Simulation summary

Crystal & Symmetry & Case & Functional & Remark & Result & experimental value \\
\hline
double perovskite Ba₂O₆SbY & Fm-3m, No. 225 & - & r2SCAN meta-GGA & - & bulk modulus B0 144 GPa & - \\
Mg3Zn2O5 & R-3m & +0.8% biaxial strain in the (0001) plane & DFT (PBEsol) & - & lowest optical phonon frequency at Γ (imaginary shown as negative) 91.04 cm-1; mean κ_lat (T = 300 K) 8.576 W/m·K; κ_lat ⊥ c at room temperature 9.987 W/m·K; κph ∥ c at room temperature 5.752 W/m·K; average lattice thermal conductivity of the isotopically pure crystal at room temperature 8.769 W/m·K & - \\
AgGa₃Y₃ & C2/m, No. 12 & - & r2SCAN meta-GGA & - & unscreened Drude plasma energy 2.38 eV; smallest principal Drude plasma energy ħω_p 1.89 eV; ħω of the lowest plasmon 13.26 eV; localized surface plasmon resonance quality factor −ε1/ε2 at 633 nm 0.19; solar absorptance at zero transmittance 46 %; daylight transmission at 10 nm thickness 36 % & - \\
AlCoPt & P6₃/mmc, No. 194 & - & r2SCAN meta-GGA & doubtful & average volume per atom 13.1 Å3/atom & - \\
Cl₄Cs₂O₂U & C2/m, No. 12 & under biaxial strain of +2.25% in the (001) plane, other dimensions fixed & MGGAC & doubtful & hole effective mass (harmonic mean over directions) 5.877 m_0 & - \\
SrIrPdIn2 & P4/nmm & - & r2SCAN meta-GGA & - & absorption cross section per unit volume of a small sphere in water from 400 to 700 nm 25 μm²/μm³; absorption cross section per unit volume of a small sphere in water from 700 to 1350 nm 5.9 μm²/μm³ & - \\
O₂Pb₂Se₂Zr & I4/mmm, No. 139 & - & r2SCAN meta-GGA & - & bulk modulus B0 86 GPa & - \\
rhombohedral Al₆Ge₅(10-11) on top of TiO₂(101) [I4₁/amd] & - & - & r2SCAN+rVV10 & - & shortest interatomic distance across the interface 1.75 Å; interface dipole potential step ΔV -0.886 eV & - \\
In0.3125Ga0.6875As0.1875Sb0.8125/Zn0.3125Cd0.6875Se on GaSb(110) & - & - & HSE06 with spin–orbit coupling & this method failed a lab check: barrier for electrons & CBM of Zn₀.₃₁₂₅Cd₀.₆₈₇₅Se relative to In₀.₃₁₂₅Ga₀.₆₈₇₅As₀.₁₈₇₅Sb₀.₈₁₂₅ -0.338 eV & - \\
O₆SSrTe & R3, No. 146 & - & MACE-MPA-0+D3(BJ) (machine-learned potential) & - & bulk modulus B0 15 GPa & - \\
Ag₄Cd₂S₇SeSi₂ & Pm, No. 6 & - & DFT (PBEsol) & - & hole effective mass (harmonic mean over directions) 0.650 m_0; shear modulus (VRH average) 17.46 GPa; aggregate Young's modulus Y (VRH) 48.05 GPa; maximum zone-centre phonon frequency ω_max of the modelled cell 502.1 cm-1; energy of mixing ΔE_mix (reference states: Ag₂CdSiS₄ and Ag₂CdSiSe₄, both in space group Pmn21) 3.277 meV per atom; Poisson's ratio (Voigt–Reuss–Hill average) 0.376 & - \\
Mg₅SrY₄ & P4/mmm, No. 123 & - & r2SCAN meta-GGA & - & modulus of rigidity (G) 23 GPa; Young's modulus 57 GPa & - \\
Fe₆Ga₆Mn & Immm, No. 71 & - & r2SCAN meta-GGA & - & largest atom-resolved magnetic moment 3.86 μB; μ_0M_s 1.11 T; unsigned degree of spin polarisation at EF 37 %; min(E_non-FM) − EFM 53.9 meV per magnetic atom & - \\
valentinite (O₃Sb₂) & - & H interstitial, in the growth limit that most favours this defect & r2SCAN with HSE06 band edges & - & defect formation energy of the +1 charge state for EF at the valence band edge -0.81 eV; defect formation energy of the -1 charge state for EF at the valence band edge 3.65 eV & - \\
O₆TiV₂ & P4₂/mnm, No. 136 & - & r2SCAN meta-GGA & - & calculated density 4.54 g/cm3; energy relative to the most stable decomposition products 38 meV per atom; E_coh per atom 6.28 eV atom⁻¹ & - \\
AtO₆RbSr₂ & R-3, No. 148 & - & DFT (PBEsol) & - & static relative permittivity 9.7 & - \\
CaGaIrSn & Cmc2₁, No. 36 & - & SevenNet-0 (machine-learned potential) & - & average volume per atom 21.1 Å3/atom & - \\
BSe & R3m, No. 160 & - & r2SCAN+rVV10 shifted to the HSE06 gap & - & static refractive index n(0) 2.55; ε_inf 6.48; n at 589 nm 2.65; double refraction at long wavelengths 0.407; birefringence at 589 nm 0.451; constringence 21 & - \\
Nb₂O₆Pb & C2/m, No. 12 & +1.5% equibiaxial strain in (001) & MACE-MPA-0 (machine-learned potential) & - & lowest optical phonon frequency at Γ (imaginary shown as negative) 50.49 cm-1 & - \\
CaN₂Sn & R-3m, No. 166 & negative charge carriers (e⁻) & r2SCAN with spin–orbit coupling & - & S (900 K, doping 1e+18 cm⁻³) -436 uV/K; S (900 K, doping 1e+19 cm⁻³) -244 uV/K; S (900 K, doping 1e+20 cm⁻³) -91 uV/K & - \\
C₁₃H₁₀Cl₅NO & P-1, No. 2 & - & r2SCAN+rVV10 shifted to the HSE06 gap & - & static refractive index n(0) 1.80; ε_inf 3.25; n at 589 nm 1.85; double refraction at long wavelengths 0.304; birefringence at 589 nm 0.341; constringence 23 & - \\
GeLi₂Te₄U & P2/m, No. 10 & - & r2SCAN+rVV10 shifted to the HSE06 gap & - & static refractive index n(0) 3.28; ε_inf 10.8; n at 589 nm 3.56; double refraction at long wavelengths 0.335; birefringence at 589 nm 1.247; photon energy hν at the 1 per micron onset of direct absorption 1.40 eV & - \\
Ba₅Ca & P4/mmm, No. 123 & (101) facet, 13.7 Å thick film & r2SCAN meta-GGA & - & computed electronic band gap 0.00 eV & - \\
C₃LuTi₃ & Cc, No. 9 & - & HSE06 hybrid DFT & - & electronic DOS in a window of about ±0.4 eV centered on the Fermi energy 0.441 states/eV per atom & - \\
ClF₆Na₃Sn₂ & R-3c, No. 167 & Sn-site Sb & r2SCAN with HSE06 band edges & - & zero-phonon line for hole capture in charge state 0 3.00 eV; Franck–Condon shift for hole capture at charge 0 1.45 eV; mean phonon energy ħω for hole capture at q = 0 39 meV; crossing-point barrier for nonradiative multiphonon hole capture by the center in charge state 0 0.42 eV; vertical emission energy for radiative hole capture by the 0 state 1.55 eV; spectral width of the emission at room temperature (h⁺ capture, initial q = 0) 0.70 eV & - \\
C₁₄H₁₀O₈ & C2/c, No. 15 & - & r2SCAN+rVV10 shifted to the HSE06 gap & - & static refractive index n(0) 1.89; ε_inf 3.58; n at 589 nm 2.12; double refraction at long wavelengths 0.445; birefringence at 589 nm 0.696; photon energy hν at the 1 per micron onset of direct absorption 2.13 eV & - \\
Rh₃Zr₇ & P6₃mc, No. 186 & - & r2SCAN meta-GGA & - & average volume per atom 20.9 Å3/atom & - \\
FrMgI3 & P63/mmc & - & r2SCAN+rVV10 & - & bulk modulus B0 15 GPa & - \\
Hf₂S & P-3m1, No. 164 & (01-11) facet, outermost layer Hf, subsurface S & r2SCAN meta-GGA & - & out-of-plane displacement of outer hafnium atoms (positive away from the slab centre) -0.12 Å & - \\
AlN & P4₂/mnm, No. 136 & under biaxial strain of +2% in the (110) plane, other dimensions fixed & HSE06 hybrid DFT & - & computed direct band gap 4.930 eV & AlN (F-43m): smallest direct gap = 5.93 eV (film, spectroscopic ellipsometry) \\
RuSr₂ & Fm-3m, No. 225 & - & PET-OMat-S (machine-learned potential) & - & maximum zone-centre phonon frequency ω_max of the modelled cell 139.2 cm-1 & - \\
cubic Mn₇O₁₂Pb & - & - & r2SCAN meta-GGA & - & average volume per atom 10.2 Å3/atom & - \\